The first ionisation energy of carbon is 11.26 eV.

Tables give the first ionisation energy of gallium as 6.00 eV.

The first ionisation energy of neodymium is 5.53 eV.

The element fluorine has a first ionisation energy of 17.42 eV.

The measured first ionisation energy of promethium is 5.58 eV.

What is the first ionisation energy of cesium? It is 3.89 eV.

The first ionisation energy of the tin atom is 7.34 eV.

In the gas phase, krypton has a first ionisation energy of 14.00 eV as a free atom.

The element calcium has a first ionisation energy of 6.11 eV.

What is the first ionisation energy of lithium? It is 5.39 eV.